According to r2SCAN+rVV10, lithium silver plutonium chloride (Li₂AgPuCl₈) (space group P1̄) has a net magnetic moment μ of 0.00 μB/atom.
According to v2-sregTM, NdCuSi (space group P63/mmc) has a net magnetic moment μ of 1.03 μB/atom.
At the SCAN level, C14 ScMn₂ shows a net magnetic moment μ of 0.04 μB/atom.
At the PBEsol level, Pd5Ni7 (space group Cmmm) shows a net magnetic moment μ of 0.54 μB/atom.
According to r2SCAN, thallium manganese uranium sulfide (TlMnUS₃) (space group Cmcm) has a net magnetic moment μ of 0.00 μB/atom.
At the r2SCAN+rVV10 level, potassium plutonium bromide (K₃PuBr₇) (space group Cm) shows a net magnetic moment μ of 0.36 μB/atom.
At the revTPSS level, PdCu₃Be₄ intermetallic (space group I4/mmm) shows a net magnetic moment μ of 0.00 μB/atom.
According to r2SCAN+rVV10, PuSbCl6 (space group R-3) has a net magnetic moment μ of 0.62 μB/atom.
According to r2SCAN+U, Cs2V4O9 (space group P42/m) has a net magnetic moment μ of 0.00 μB/atom.
According to r2SCAN+rVV10, RuPoBr₆ (space group R3̄) has a net magnetic moment μ of 0.00 μB/atom.
According to HSEsol, TiBe12 (space group I4/mmm) has a net magnetic moment μ of 0.00 μB/atom.
According to r2SCAN, titanium platinum silicide (Ti₃Pt₄Si₄) (space group Immm) has a net magnetic moment μ of 0.00 μB/atom.
According to r2SCAN+rVV10, cobalt niobium selenide (Co₂NbSe₃) (space group P2₁/m) has a net magnetic moment μ of 0.00 μB/atom.
According to PBEsol, magnesium manganese selenide (MgMnSe₂) (space group P4/mmm) (3 + 3 superlattice) (remark: not the ground state) has a net magnetic moment μ of 1.18 μB/atom.
According to r2SCAN, Ce₂CrRhP₂O₂ (space group P4̄m2) has a net magnetic moment μ of 0.24 μB/atom.
At the HSE06 level, La₃GdY₄Bi₄ intermetallic (space group C2/m) shows a net magnetic moment μ of 0.71 μB/atom.
According to r2SCAN, Hf₆FeSn₂ intermetallic (space group P6̄2m) has a net magnetic moment μ of 0.10 μB/atom.
At the mBJ level, LaCrO₃ (lanthanum chromite) (space group R3̄c) (-1.5% biaxial strain in the (10-10) plane) shows a net magnetic moment μ of 0.00 μB/atom.
At the HSE06 level, SrSO₄ (strontium sulfate) (space group P2₁/c) shows a net magnetic moment μ of 0.00 μB/atom.
According to HSE06, silver tantalum oxide (AgTa₃O₈) (space group Ibam) has a net magnetic moment μ of 0.00 μB/atom.
At the BLYP level, MnFe₂Sn intermetallic (space group P4/mmm) shows a net magnetic moment μ of 0.29 μB/atom. Experiment gives MnFe2Sn (P63/mmc) a saturation moment per atom of 1.468 μB (polycrystal, 10 K).
At the r2SCAN level, V₂CrRu intermetallic (space group P4/mmm) shows a net magnetic moment μ of 0.01 μB/atom.
According to AM05, linnaeite (tricobalt tetrasulfide) has a net magnetic moment μ of 0.00 μB/atom.
According to r2SCAN+rVV10, MgGe₂F₆ (space group Pmn2₁) has a net magnetic moment μ of 0.00 μB/atom.